First-principles data

Compound, Symmetry, Case, observed, Method, Remark, Result
Mg3Nd, Fm-3m, -, "ordered moment 1.3 μB (for Nd, 2 K, neutron diffraction)", PBEsol+SOC, -, "density of states within about 0.2 eV of the Fermi level 1.738 states/eV per atom; largest spin moment on one atom 3.141 μB; largest orbital moment on one atom, in size 2.695 μB"
Rh2CoGe, I4/mmm, -, -, LDA, -, density of states within about 0.2 eV of the Fermi level 1.037 states/eV per atom; mean Fermi velocity 2.594 10⁵ m/s; spin polarisation near the Fermi level -24.85 %; shear modulus (Hill average) 91.95 GPa; Young's modulus (Hill average) 245.9 GPa; elastic constant C11 327.8 GPa
Al, -, +1.12% shear strain between [001] and [110], -, r2SCAN+D4, -, density of states within about 0.2 eV of the Fermi level 0.346 states/eV per atom; mean Fermi velocity 15.38 10⁵ m/s; energy relative to the unstrained cell 0.263 meV/atom; shear stress 0.554 GPa
Al3CuCo2, P4/mmm, +0.75% biaxial strain in the (100) plane, -, r²SCAN, -, "density of states within about 0.2 eV of the Fermi level 0.377 states/eV per atom; energy relative to the unstrained cell 1.222 meV/atom; mean in-plane stress, positive in tension 2.167 GPa"
AlAu, I4/mcm, -, -, r2SCAN+SOC, -, density of states within about 0.2 eV of the Fermi level 0.263 states/eV per atom
TlRh2CaSi, I4mm, at 5 GPa, -, HSE06, -, density of states within about 0.2 eV of the Fermi level 0.311 states/eV per atom
Ba5O4, I4/m, "(100) facet, 8.7 Å film", -, AM05, -, density of states within about 0.2 eV of the Fermi level 0.247 states/eV per atom
WTaN, P4/nmm, "(100) facet, 7.7 Å film", -, r²SCAN, doubtful, density of states within about 0.2 eV of the Fermi level 0.563 states/eV per atom
Ir6Sc2B, Fm-3m, "(111) facet, 13.8 Å film", -, LDA, -, density of states within about 0.2 eV of the Fermi level 0.720 states/eV per atom
Sc2Y2Se3S, Pm, -2% biaxial strain in the (001) plane, -, LDA, -, "density of states within about 0.2 eV of the Fermi level 0.291 states/eV per atom; energy relative to the unstrained cell 8.041 meV/atom; mean in-plane stress, positive in tension -3.198 GPa"
RhZnTe, F-43m, on the lattice of MnRhTe, -, SOGGA, -, density of states within about 0.2 eV of the Fermi level 0.445 states/eV per atom; mean Fermi velocity 6.597 10⁵ m/s; shear modulus (Hill average) 21.55 GPa; Young's modulus (Hill average) 61.43 GPa; elastic constant C11 162.9 GPa; elastic constant C12 124.8 GPa
H-phase AlTi2C, -, -, "shear modulus 118 GPa (polycrystal, ultrasonic speeds of sound), Young's modulus 277 GPa (polycrystal, ultrasonic speeds of sound)", PBEsol, -, density of states within about 0.2 eV of the Fermi level 0.333 states/eV per atom; shear modulus (Hill average) 120.9 GPa; Young's modulus (Hill average) 284.2 GPa; elastic constant C11 320.6 GPa; elastic constant C12 65.77 GPa; elastic constant C13 64.45 GPa
CuAuSrSi2, I-4m2, -0.8% uniaxial strain along [001], -, MS2, -, density of states within about 0.2 eV of the Fermi level 0.307 states/eV per atom
NiAs-type NbS, P63/mmc, "(10-10) facet, 8.5 Å film", -, mBEEF, -, density of states within about 0.2 eV of the Fermi level 0.529 states/eV per atom
NbTi2SiC4, P3m1, -, -, r²SCAN, -, density of states within about 0.2 eV of the Fermi level 0.437 states/eV per atom
Ni3Pt, I4/mmm, "(100) facet, 7.2 Å film", -, HSE06, "doubtful: the cells may be in different spin or electronic states, so their differences needn't come from the stated change", density of states within about 0.2 eV of the Fermi level 0.271 states/eV per atom; spin polarisation near the Fermi level -28.40 %; largest spin moment on one atom 1.330 μB
Pd4Ti3, I4/mmm, "(001) facet, 10.2 Å film", -, r²SCAN, -, density of states within about 0.2 eV of the Fermi level 1.060 states/eV per atom
LuYAl6, P4/mmm, -, -, r²SCAN, -, density of states within about 0.2 eV of the Fermi level 0.309 states/eV per atom
NiMnCsCl6, P312, -, -, PBEsol, -, density of states within about 0.2 eV of the Fermi level 0.538 states/eV per atom; spin polarisation near the Fermi level 100 %; largest spin moment on one atom 3.653 μB
V2B, I4/mcm, -, -, rev-vdW-DF2, -, density of states within about 0.2 eV of the Fermi level 0.630 states/eV per atom
W5Ta3, Im-3m, -, -, HISS, -, density of states within about 0.2 eV of the Fermi level 0.523 states/eV per atom
SnGaCu2Sr, Imm2, -, -, HSE06, -, density of states within about 0.2 eV of the Fermi level 0.406 states/eV per atom
Sn4In3, C2/m, -, -, r²SCAN, -, density of states within about 0.2 eV of the Fermi level 0.513 states/eV per atom
Mn2AuLa, R3m, -, -, r²SCAN, not the ground state, density of states within about 0.2 eV of the Fermi level 0.664 states/eV per atom; mean Fermi velocity 3.052 10⁵ m/s; spin polarisation near the Fermi level -29.24 %; largest spin moment on one atom 4.215 μB
MnP-type PdSi, Pnma, -, -, PBEsol, -, density of states within about 0.2 eV of the Fermi level 0.238 states/eV per atom; shear modulus (Hill average) 68.62 GPa; Young's modulus (Hill average) 181.6 GPa; Poisson's ratio (Hill average) 0.323; longitudinal speed of sound in a polycrystal 5.847 km/s; transverse speed of sound in a polycrystal 2.988 km/s
Ba3SrN4I2, P1, -, -, LDA, -, density of states within about 0.2 eV of the Fermi level 0.449 states/eV per atom
AlZnMgBa, F-43m, at 1.5 GPa, -, LDA (VWN), -, density of states within about 0.2 eV of the Fermi level 0.503 states/eV per atom; mean Fermi velocity 6.679 10⁵ m/s
Ga4BaGe3, P4/mmm, -, -, HSE06, -, density of states within about 0.2 eV of the Fermi level 0.230 states/eV per atom
Mn2Ge, P63/mmc, +0.5% biaxial strain in the (0001) plane, -, r2SCAN+rVV10, -, "density of states within about 0.2 eV of the Fermi level 0.495 states/eV per atom; spin polarisation near the Fermi level -20.81 %; largest spin moment on one atom 3.450 μB; energy relative to the unstrained cell 0.734 meV/atom; mean in-plane stress, positive in tension 1.438 GPa"
MgHfZrAg, -, "(110) film, about 9 Å thick, with Au for the outermost Ag", -, PBEsol, -, density of states within about 0.2 eV of the Fermi level 0.890 states/eV per atom
FeCu2Ga4, I4/mmm, -3% biaxial strain in the (100) plane, -, SG4, -, "density of states within about 0.2 eV of the Fermi level 0.488 states/eV per atom; energy relative to the unstrained cell 21.74 meV/atom; mean in-plane stress, positive in tension -8.772 GPa"
Al3PdSr, I4mm, "(100) facet, 10.8 Å film", -, r²SCAN, doubtful, density of states within about 0.2 eV of the Fermi level 0.518 states/eV per atom